DFT results

Task: estimate the r²SCAN+rVV10 result for K2BrCl8 [P-1, #2].
Answer: electron density-of-states effective mass 5.5 m_e, N_C (300 K) 3.2e+20 cm^-3, energy distance to the next-lowest conduction band with the same spin orientation 2.03 eV, m_h* 4.3 m_e, valence band DOS mass 5.6 m_e and effective DOS N_v (T = 300 K) 3.3e+20 cm^-3

Q: What does r2SCAN give for ordered Ti3In0.5Al0.5 [P-6m2, #187]?
A: The absorption cross section per unit volume of a small sphere in water from 400 to 700 nm is 14 μm²/μm³ and the absorption cross section per unit volume of a small sphere in water from 700 to 1350 nm is 5.3 μm²/μm³.

Task: estimate the r2SCAN result for lanthanum cobalt platinum nitride (La2CoPtN) [P4/mmm, #123] (remark: metallic, and in good metals electrons carry most of the heat).
Answer: B/G 2.66, speed of sound (longitudinal) 4.27 km s⁻¹, S-wave velocity V_S 2.14 km s⁻¹, mean sound velocity v_m 2.40 km s⁻¹, θ_Debye 264 K and κ_min 0.65 W/(m·K)

Task: estimate the Boltzmann equation in r²SCAN result for AlSiCN [P3m1, #156] (temperature: 300).
Answer: average κ_L at 300 K (BTE, r2SCAN) 295.18 W/(m·K), smallest principal value of the lattice thermal conductivity tensor at 300 K calculated with the r²SCAN functional 233.6 W/(m·K), ratio of maximum to minimum directional lattice thermal conductivity at 300 K from the Boltzmann transport equation with the r2SCAN functional 1.40, average phonon linewidth-to-frequency ratio at 300 K from the Boltzmann transport equation with r2SCAN 0.18 % and off-diagonal fraction κ_OD/κ_L at 300 K (BTE, r2SCAN) 0.03 %

Task: estimate the r²SCAN+rVV10 result for indium tin selenide (InSn4Se5) [Immm, #71].
Answer: interband part of Im ε(ω) at a photon energy of 3 eV 17 and interband part of Im ε(ω) at a photon energy of 5 eV 4.7

Task: estimate the SG4 result for Rb2N2F [C2/m, #12].
Answer: DOS near E_F (about ±0.2 eV) 0.497 states/eV per atom

Q: What does MS-PBEl give for intermetallic MgTiAg4 [Cmmm, #65]?
A: The mean atomic volume is 17.1 Å³/atom.

Q: What does r²SCAN+U give for GaCrAsO6 [P42nm, #102]?
A: The number of electrons in occupied 4s states per Ga atom is 0.5, the occupied Ga 4s band center relative to the valence band maximum is -6.80 eV, the number of electrons in occupied 4p states per Ga atom is 0.7, the occupied Ga 4p band center relative to the valence band maximum is -4.88 eV, the number of electrons in occupied 3d states per Cr atom is 3.9 and the occupied Cr 3d band center relative to the valence band maximum is -3.29 eV.

Task: estimate the r2SCAN result for intermetallic Pd12Cu6In [R-3, #148].
Answer: ρλ product along the least favorable axis 22.9 ×10⁻¹⁶ Ω m²

When ZnWO4 (P2/c) is measured, the static permittivity is 15 (microwave permittivity).
Task: estimate the r²SCAN+D4 result for zinc tungstate (ZnWO4) [P2/c, #13].
Answer: ε_s 17.4

Q: What does HSE06 give for ordered Ba0.25Sr0.75S [Cmmm, #65]?
A: The E_f is -2.32 eV atom⁻¹.

In experiments on ZrB12 (Fm-3m), the C44 is 265 GPa (low-temperature measurement).
Q: What does optB86b-vdW give for zirconium dodecaboride (ZrB12) [Fm-3m, #225]?
A: The C33 is 434 GPa, the C44 is 252 GPa and the C66 is 252 GPa.

Task: estimate the r2SCAN result for Nb2RhZn [P4/mmm].
Answer: number of electrons in occupied 4d states per Nb atom 4.4, occupied Nb 4d band centre relative to E_F -2.33 eV, number of electrons in occupied 4d states per Rh atom 8.3, occupied Rh 4d band centre relative to E_F -3.03 eV, number of electrons in occupied 3d states per Zn atom 9.9 and occupied Zn 3d band centre relative to E_F -7.44 eV

Q: What does r2SCAN give for intermetallic ZrTa3Co2 [Fmm2, #42]?
A: The principal component of the electric field gradient at the zirconium site is 9.57 ×10²¹ V/m², the quadrupole asymmetry parameter for zirconium is 0.47, the unsigned quadrupole coupling constant (QCC) of Zr is 40.7 MHz, the max. NQR freq. (Zr) is 11.8 MHz, the principal component of the electric field gradient at the cobalt site is 1.57 ×10²¹ V/m² and the quadrupole asymmetry parameter for cobalt is 0.35.

Task: estimate the r²SCAN+rVV10 shifted to the HSE06 gap result for cesium yttrium zinc bromide (CsYZnBr6) [P312, #149].
Answer: direct absorption onset at α = 1 μm⁻¹ 4.75 eV, computed onset–gap separation (E_onset − E_gap) 0.06 eV, direct absorption onset at α = 10 μm⁻¹ 5.09 eV, absorption coefficient at 589 nm from direct transitions 0.00 per μm and ideal solar cell efficiency η (thickness L = 0.5 μm, direct absorption) 0.0 %

Q: What does r²SCAN+rVV10 give for Pm-3m HoMg(111) on R-3c Al2O3(0001) (remark: this method failed a lab check: work of separation)?
A: The interface separation energy is 2.28 J m-2.

Q: What does r2SCAN give for yttrium iron tin carbide (Y2Fe2Sn2C) [C2/m, #12]?
A: The bulk modulus B is 90 GPa.

Q: What does r²SCAN+U give for potassium silver neptunium oxide (K4AgNp3O12) [Im-3m, #229]?
A: The mean atomic volume is 15.4 Å³/atom.

Task: estimate the HSE06 result for a chemically disordered alloy of YNbxTa1−xO4 (x = 0.5) [C2/c, #15].
Answer: band gap from the valence band maximum to the conduction band edge near k = (0.01, 0.11, 0.35) 5.37 eV, band gap from the valence band maximum to the conduction band edge near k = (0, 0.85, 0) 5.38 eV, band gap from the valence band maximum to the conduction band edge near k = (0.77, 0, −0.37) 5.52 eV and band gap from the valence band maximum to the conduction band edge near k = (0.21, 1, −0.29) 5.60 eV

Q: What does r2SCAN give for ScHfCu [P4/nmm]?
A: The Hf–Cu nearest-neighbor distance is 2.82 Å and the Sc–Cu nearest-neighbor distance is 2.82 Å.

Task: estimate the r2SCAN result for W2MoSiC4 [P3m1, #156] (remark: without LO-TO splitting).
Answer: highest optical phonon frequency at Γ 776 cm-1

Task: estimate the r2SCAN result for α-TiPd.
Answer: avg. Bader vol. (Ti) 10.8 Å3 and avg. Bader vol. (Pd) 20.2 Å3

Q: What does r²SCAN+rVV10 give for bismuth chromium selenide (BiCrSe3) [P21/m, #11]?
A: The C46 is 0.6 GPa.

Q: What does r2SCAN give for a (100) slab of bismuth titanium oxide (Bi2TiO5) [Cmc21, #36] (O-terminated, with Bi, O and TiO beneath)?
A: The E_surf is 0.76 J m-2.